Experimentally, Nd2Te3 (Pnma) has a = 12.186, b = 4.387, c = 11.869 Å (153 K, diffraction, on the paper's own axes).
Task: estimate the r2SCAN+D3 result for the neodymium telluride Nd2Te3 (Pnma).
Answer: lattice constant a 12.287 Å, lattice constant b 4.409 Å and lattice constant c 11.975 Å

Q: What does r2SCAN+U give for the silver manganese fluoride Ag3MnF7 (Cm)?
A: The bulk modulus is 57 GPa.

Task: estimate the MACE-MPA-0+D3(BJ) (machine-learned potential) result for Mg2Cd5S7 (R3m).
Answer: formation energy -0.9 eV per atom

Task: estimate the r2SCAN meta-GGA result for a neutral missing sulfur atom (V(S)) in tantalum sulfide Ta3S2 (Aem2) (under sulfur-rich conditions, 8d position at fractional coordinates 0.17, 0.04, 0.88).
Answer: formation energy 3.4 eV

Task: estimate the r2SCAN+rVV10 result for La2ICl5 (Pm).
Answer: electron effective mass 37.00 electron masses

Q: What does r2SCAN+rVV10 give for F-43m NiMnSb(110) on P-4m2 InGaP2(100) [zincblende (110)]?
A: The shortest distance across is 2.21 Å and the interface dipole is -0.12 eV.

Q: What does r2SCAN shifted to the HSE06 gap give for the lead terbium copper selenide PbTbCuSe3 (Pnma)?
A: The refractive index at long wavelengths is 3.05, the electronic permittivity is 9.32, the refractive index at 589 nm is 3.53, the birefringence at long wavelengths is 0.109, the birefringence at 589 nm is 0.243 and the onset of direct absorption at 1 per μm is 2.19 eV.

Task: estimate the r2SCAN meta-GGA result for HfMnRuRh intermetallic (F-43m).
Answer: states at Fermi level with spin-orbit coupling 0.55 per eV per atom and cohesive energy with spin-orbit coupling 5.78 eV/atom